First-principles data

Li5Co3O8 (C2/m); r2SCAN+U shifted to the HSE06 gap; refractive index at long wavelengths 2.46; electronic permittivity 6.06; refractive index at 589 nm 2.77; birefringence at long wavelengths 0.395; birefringence at 589 nm 0.677; onset of direct absorption at 1 per μm 2.32 eV
SrMnSbO6 (P312); r2SCAN+U; magnetisation 0.19 T; spin polarisation at Fermi level 100 %
Ca2MoO5 (C2); DFT (r2SCAN); distance to the next valence band 0.38 eV
Sr2Ir3PdSb4 (P-4m2); DFT (r2SCAN); permittivity at 633 nm (ε1) -4.4; permittivity at 633 nm (ε2) 8.2
KCo5Se8 (C2/m); DFT (r2SCAN); formation energy -0.44 eV/atom
CeHS (P63/mmc); hybrid DFT (HSE06); calculated least direct gap 2.06 eV
EuSi(PO4)2 (C2/m); DFT (r2SCAN); volume 11.7 Å³/atom
CsCl-type VRu; DFT-LDA (remark: without LO-TO splitting); highest zone-center phonon 81 cm-1
RbCaBiBr6 (P312); r2SCAN+rVV10 shifted to the HSE06 gap; refractive index at 589 nm (across c) 1.97; refractive index at 589 nm (along c) 1.95
InMgSnOx glass (In:Mg:Sn = 70:20:10); r2SCAN+rVV10 (remark: a learned potential made the glass); Cahill-Pohl minimum thermal conductivity at 300 K 0.92 W/(m K); Cahill-Pohl minimum thermal conductivity at high temperature 1.0 W/(m K); longitudinal speed of sound 5.14 km/s; transverse speed of sound 2.58 km/s
ZrAlO glass (atomic ratio Zr:Al:O = 18.2:18.2:63.6), substitutional Co on the Al site, mean across sites; hybrid DFT (HSE06) (remark: this method failed its lab check; a learned potential made the glass); effective correlation energy U (charge 0) 1.37 eV; effective correlation energy U (charge -1) 2.70 eV
Cd2GeSiAs4 (I-4); r2SCAN+rVV10 and r2SCAN; strongest infrared line 381 cm-1; strongest infrared line's intensity 520 km/mol; total infrared intensity 1515 km/mol; highest polar longitudinal frequency 389 cm-1
α-tin(II) selenide (Pnma), temp. 300 K; r2SCAN+rVV10; lattice thermal conductivity 1.7 W/(m K); isotopically pure lattice thermal conductivity 1.8 W/(m K); lattice thermal conductivity in 100 nm grains 1.4 W/(m K); lattice thermal diffusivity 1.2 mm²/s; isochoric heat capacity 1.48 MJ/(m³ K); heat capacity weighted anharmonic linewidth percent of frequency 1.8 [experimental value: thermal conductivity 1 W/(m K) (polycrystal, 300 K, total)]
TiO2(110) (P42/mnm) covered by IrO2(100) (P42/mnm), coincidence cell 2; r2SCAN+rVV10 (remark: this method failed a lab check: work of separation); work of separation 0.528 J/m²
ScZrRu2 (Fm-3m); DFT (r2SCAN); mean Bader charge (Sc) 1.52 e; mean Bader charge (Zr) 1.50 e; mean Bader charge (Ru) -1.51 e
HfTi2S2Se4 (P3m1); hybrid DFT (HSE06) (remark: doubtful); calculated band gap 0.21 eV
CaSb2O4 (C2/m), electrons in the conduction band; HSE06+SOC; Seebeck coefficient at 900 K (doping 1e+18 per cm³) -721 μV/K; Seebeck coefficient at 900 K (doping 1e+19 per cm³) -523 μV/K; Seebeck coefficient at 900 K (doping 1e+20 per cm³) -327 μV/K; Seebeck coefficient at 900 K (doping 1e+21 per cm³) -155 μV/K
MnGe2F6 (C2/c); r2SCAN+U; electron mass (at 16° from [101]) 0.86 m_e; electron mass (along b) 1.6 m_e; electron mass (at 13° from [10−1]) 2.6 m_e
TiSi2 on Si(001), with segregated Cl; r2SCAN with HSE06 band edges (remark: this method failed its lab check); electron barrier 0.46 eV; hole barrier 0.66 eV
Rb2ZnTiS4 (Fddd); r2SCAN+rVV10; electron mass (along a) 1.3 m_e; electron mass (along c) 3.3 m_e; electron mass (along b) 5.6 m_e
zinc-blende AlAs (F-43m); hybrid DFT (HSE06); calculated widest gap near the Fermi level 2.173 eV; calculated gap between filled and empty levels 2.173 eV [experimental value: band gap 2.16 eV]
TlRu(SO4)2 (R-3); DFT (r2SCAN); electron density of states mass 18 m_e; effective density of conduction states at 300 K 1.9e+21 per cm³; distance to the next conduction band of its spin 1.41 eV; hole mass 15 m_e; hole density of states mass 11 m_e; effective density of valence states at 300 K 9.5e+20 per cm³
D022 HfGa3 (I4/mmm); DFT (r2SCAN); rms displacement along one axis at 298 K (Hf) 0.062 Å; rms displacement along one axis at 298 K (Ga) 0.092 Å
SnBrF (Pnma); DFT (r2SCAN); shear modulus 9 GPa; Young's modulus 23 GPa